Computed values

Compound; Symmetry; System; Theory; Remark; Result; measured
GaIn₂BN₄; I-42m, tetragonal; -; DFT-PBEsol; -; bulk modulus 186 GPa; -
FeC2O4·2H2O; C2/c; -; r2SCAN+U+rVV10; -; "mean on site force constant (Fe) 182 N/m; mean on site force constant (H) 256 N/m; mean on site force constant (C) 879 N/m; mean on site force constant (O) 476 N/m"; -
Ba₅Ge₂As; I4/mcm, tetragonal; -; DFT-r2SCAN; -; "mean Bader basin volume (Ba) 32.9 Å³; mean Bader basin volume (Ge) 40.1 Å³; mean Bader basin volume (As) 49.5 Å³"; -
orthorhombic magnesium germanium nitride; -; temperature: 500; DFT-HSE06; -; lattice thermal conductivity along c at 500 K by the Boltzmann equation in HSE06 37.09 W/(m K); -
AlCo₂Pt; I-4m2, tetragonal; -; DFT-PBEsol; -; lowest optical phonon at the zone centre (negative if imaginary) 140.2 cm⁻¹; -
GePS; Pnna, orthorhombic; -; r2SCAN+rVV10; -; "shear modulus 21.3 GPa; Young's modulus 51.8 GPa; Poisson ratio 0.21; density 3.34 g/cm³; hydrostatic bulk modulus 22.5 GPa; universal anisotropy index 3.3"; -
In₂AgCa₆; P4₂/mnm, tetragonal; -; DFT-r2SCAN; metallic, and in good metals electrons carry most of the heat; "bulk over shear modulus 1.45; longitudinal sound speed 4.12 km/s; transverse sound speed 2.47 km/s; mean sound speed 2.73 km/s; Debye temperature 258 K; minimum lattice thermal conductivity 0.51 W/(m K)"; -
Sc3Bi2Te; C2/m; -; r2SCAN+rVV10; -; "electrons per atom (filled shells, Sc 3d) 1.8; band centre from the Fermi level (filled shells, Sc 3d) -2.67 eV; electrons per atom (filled shells, Bi 6s) 1.7; band centre from the Fermi level (filled shells, Bi 6s) -11.53 eV; electrons per atom (filled shells, Bi 6p) 4.0; band centre from the Fermi level (filled shells, Bi 6p) -2.99 eV"; -
MoW₃Se₄S₄; P-6m2, hexagonal; temperature: 600 K; r2SCAN+rVV10; -; "frequency below which heat is carried (50%) 93 cm-1; frequency below which heat is carried (90%) 134 cm-1"; -
MgHF; Pmn2₁, orthorhombic; -; r2SCAN shifted to the HSE06 gap; -; "refractive index at 589 nm (along a) 1.62; refractive index at 589 nm (along b) 1.53; refractive index at 589 nm (along c) 1.59"; -
AgCoF4; P21/c; -; r2SCAN+U; -; formation energy -1.86 eV/atom; -
C9H8CuN4O3; P-1; -; r2SCAN+rVV10; -; "gap slope with pressure -166 meV/GPa; calculated gap slope with log volume 2.11 eV; calculated least direct gap slope with log volume 2.12 eV; hydrostatic bulk modulus 12.7 GPa"; -
hexagonal yttrium disilicide; -; magnesium dissolved at low concentration; DFT-r2SCAN; "it replaces Si; with a chemical potential of 0.0 eV for the replaced atom"; heat of solution from its element 0.10 eV; -
disodium chromate; Cmcm, orthorhombic; -; DFT-r2SCAN; -; net magnetic moment 0.00 μB/atom; -
TaCuRb₂Te₄; Fddd, orthorhombic; -; r2SCAN+rVV10; -; "quadrupole coupling size (Cu) 7.84 MHz; highest NQR line (Cu) 3.97 MHz; field gradient Vzz (Ta) -9.19 ×10²¹ V/m²; field gradient's asymmetry (Ta) 0.40; quadrupole coupling size (Ta) 705 MHz; highest NQR line (Ta) 149 MHz"; -
hexagonal copper monoselenide; -; -; r2SCAN with spin–orbit coupling; The undoped crystal's own electrons and holes change the coefficient by 10 μV/K or more up to 10²¹ per cm³ at 300 K, up to 10²¹ at 600 K and up to 10²¹ at 900 K, and the second set's often at heavier doping and lower temperature too. Those values hang on the overlap, and on giving electrons and holes the same relaxation time. r2SCAN can close a real gap; "undoped Seebeck coefficient (300 K) 8 μV/K; undoped Seebeck coefficient (600 K) 16 μV/K; undoped Seebeck coefficient (900 K) 25 μV/K"; -
NaBr₁₁; P-1, triclinic; -; r2SCAN+rVV10; -; volume 31.6 Å³/atom; -
C₁₀H₂₄P₂O₄; C2/m, monoclinic; +1% axial strain in the [001] direction; rVV10; -; mean electron effective mass 1.95 m_e; -
PuLiBr₅; C2/c, monoclinic; -; r2SCAN+rVV10; -; "electron mass (at 10° from the normal to the bc plane) 10 m_e; electron mass (at 10° from c) 15 m_e; electron mass (along b) 19 m_e"; -
SrCaAg4S4; C2/m; -; DFT-PBEsol; doubtful; "mean electronic relative permittivity 7.882; long-wavelength refractive index (mean over directions) 2.807"; -
La₄CaS₅; I4/m, tetragonal; -; r2SCAN+rVV10; -; "daylight through a 10 nm film 80 %; width of hyperbolic range 0.00 eV; mean interband ε2 from 800 to 2500 nm 7.4"; -
SnAl₂Te; I-42d, tetragonal; carriers: holes; PBEsol, with HSE06's band energies; -; "acoustic phonons' share of the holes' resistance, to the nearest 5% 20 %; holes' density-of-states mass on HSE06's bands 0.70 mₑ"; -
Ir₂MgCa₂; C2/c, monoclinic; -; DFT-r2SCAN; -; calculated band gap with spin-orbit coupling 0.00 eV; -
Ca4Si2O7F2; P21/c; S on F's site, site 4e at 0.43 0.51 0.6; r2SCAN with HSE06 band edges; -; "unpaired electrons (charge +3) 0.00; unpaired electrons (charge +2) 1; unpaired electrons (charge +1) 0.00; unpaired electrons (charge 0) 1; unpaired electrons (charge -1) 0.00"; -
Cu3Au2Si; Cm; -; DFT-r2SCAN; -; "width of hyperbolic range 0.00 eV; mean interband ε2 from 800 to 2500 nm 39"; -
palladium diselenide; C2/c, monoclinic; -; DFT-r2SCAN; -; "lattice thermal conductivity along a at 300 K by the Boltzmann equation in r2SCAN 8.51 W/(m K); lattice thermal conductivity along b at 300 K by the Boltzmann equation in r2SCAN 4.93 W/(m K); lattice thermal conductivity along c at 300 K by the Boltzmann equation in r2SCAN 10.96 W/(m K); free path beyond which half of the heat is carried at 300 K by the Boltzmann equation in r2SCAN 47.9 nm; mean lattice thermal conductivity with one isotope of each element at 300 K by the Boltzmann equation in r2SCAN 8.61 W/(m K); share of the heat-carrying phonons' scattering that is by four-phonon collisions at 300 K by the Boltzmann equation in r2SCAN 8.0 %"; PdSe2 (Pbca): thermal conductivity 9.4 W/(m K) (nanostructure, 9.6 nm, in the basal plane, 295 K, suspended thermal bridge)
Hf₃Se₄Te₂; C2/m, monoclinic; -1.5% (100) biaxial strain; r2SCAN+D3(BJ); -; volume 27.0 Å³/atom; -
Al₀.₈₁₂₅Ga₀.₁₈₇₅As–In₀.₈₁₂₅Ga₀.₁₈₇₅P heterointerface, pseudomorphic on In₀.₈₁₂₅Ga₀.₁₈₇₅P(110); -; -; HSE06 with spin–orbit coupling; -; "electron barrier from the first layer into the second -0.450 eV; hole barrier from the first layer into the second 0.104 eV; calculated first layer's gap 1.870 eV; calculated second layer's gap 1.524 eV"; -
Pd₂La; P4/nmm, tetragonal; -; DFT-r2SCAN; -; "density 8.96 g/cm³; cohesive energy 4.82 eV/atom; states at Fermi level 0.585 per eV per atom"; -
Rh₉WTa₂; P4/mmm, tetragonal; -; DFT-r2SCAN; -; "electrons per atom (filled shells, Ta 5d) 3.7; band centre from the Fermi level (filled shells, Ta 5d) -3.49 eV; electrons per atom (filled shells, W 5d) 4.7; band centre from the Fermi level (filled shells, W 5d) -3.75 eV; electrons per atom (filled shells, Rh 4d) 8.2; band centre from the Fermi level (filled shells, Rh 4d) -3.25 eV"; -
Al₃Ru₄B₂; P4/mmm, tetragonal; barium dissolved at low concentration; DFT-r2SCAN; "it replaces Al; with a chemical potential of -1.45 eV for the replaced atom"; heat of solution from its element 4.78 eV; -
PdLi₂P₂O₇; Imma, orthorhombic; -; r2SCAN shifted to the HSE06 gap; -; "refractive index at 589 nm (along a) 1.67; refractive index at 589 nm (along b) 1.74; refractive index at 589 nm (along c) 1.75"; -